{"compound": "tetragonal BMg3N3", "space_group": "P4/mmm", "system": "uniaxially strained by +2% along [001]", "method": "r²SCAN", "mean atomic volume [Å³ per atom]": 10.8, "experimental value": "unstrained BMg3N3 (P63/mmc): volume = 12.46 Å³/atom (diffraction)"}
{"compound": "rhombohedral AlRh4Ti2Y", "space_group": "R-3m", "method": "r²SCAN", "Drude plasma frequency [eV]": 3.69, "RMS Fermi velocity [×10⁵ m/s]": 2.78, "bulk resistivity × electron mean free path [×10⁻¹⁶ Ω m²]": 11.0, "minimum plasma frequency [eV]": 3.10, "largest principal plasma frequency [eV]": 3.96, "resistivity × MFP along the best axis [×10⁻¹⁶ Ω m²]": 9.80}
{"compound": "triclinic Mn3O24P6Sb2Ti", "space_group": "P1", "method": "r2SCAN+U shifted to the HSE06 gap", "calculated offset of the absorption onset above the band gap [eV]": 0.18, "E_onset (direct absorption, α = 10/μm) [eV]": 2.31, "α at 589 nm (direct transitions only) [per μm]": 0.00, "photovoltaic efficiency limit of a 0.5 μm film from direct optical transitions [%]": 12.8}
{"compound": "cubic CuGaIrPd", "space_group": "F-43m", "method": "HSE06", "heat of formation [eV atom⁻¹]": -0.43}
{"compound": "ScMg2", "space_group": "Cmcm", "method": "r²SCAN", "real dielectric function ε_1(633 nm)": -6.6, "imaginary part of the dielectric function at 633 nm": 17}
{"compound": "beta-GeS2", "method": "r2SCANh", "heat of formation [eV atom⁻¹]": -0.42, "experimental value": "formation enthalpy = -125 kJ/mol (at 298 K, by fluorine bomb calorimetry)"}
{"compound": "monoclinic Cl2Cu3O6Se2", "space_group": "C2/m", "method": "r2SCAN+U+rVV10", "mean-field transition temperature T_MF [K]": 205, "Weiss temperature [K]": -273, "width of the magnon spectrum [meV]": 156}
{"compound": "monoclinic Ag5Ba2LaS6", "space_group": "C2/m", "method": "r²SCAN", "rms vibrational amplitude of silver along a single axis at T = 298 K [Å]": 0.147, "rms vibrational amplitude of barium along a single axis at T = 298 K [Å]": 0.105, "rms vibrational amplitude of lanthanum along a single axis at T = 298 K [Å]": 0.090, "rms vibrational amplitude of sulfur along a single axis at T = 298 K [Å]": 0.105}
{"compound": "tetragonal Al2CrZn", "space_group": "I4/mmm", "method": "r²SCAN", "interband contribution to ε_2 at 0.5 eV": 46, "interband contribution to ε_2 at 0.75 eV": 41, "interband contribution to ε_2 at 1 eV": 26, "interband contribution to ε_2 at 1.25 eV": 20, "interband contribution to ε_2 at 1.5 eV": 22, "interband contribution to ε_2 at 2 eV": 27}
{"compound": "orthorhombic GaKSb4", "space_group": "Pnma", "method": "r2SCAN+rVV10", "ratio of bulk modulus to shear modulus": 1.41, "longitudinal wave speed c_L [km s⁻¹]": 3.17, "transverse speed of sound [km s⁻¹]": 1.91, "mean sound velocity v_m [km s⁻¹]": 2.12, "Θ_D [K]": 197, "minimum lattice thermal conductivity [W m⁻¹ K⁻¹]": 0.38}
{"compound": "monoclinic F5HgPd", "space_group": "C2/c", "method": "r²SCAN", "modulus of the Pd atomic spin moment with SO coupling [μ_B]": 0.47}
{"compound": "hexagonal P3Pd6Sr2", "space_group": "P-62m", "method": "r²SCAN", "B_0 [GPa]": 111}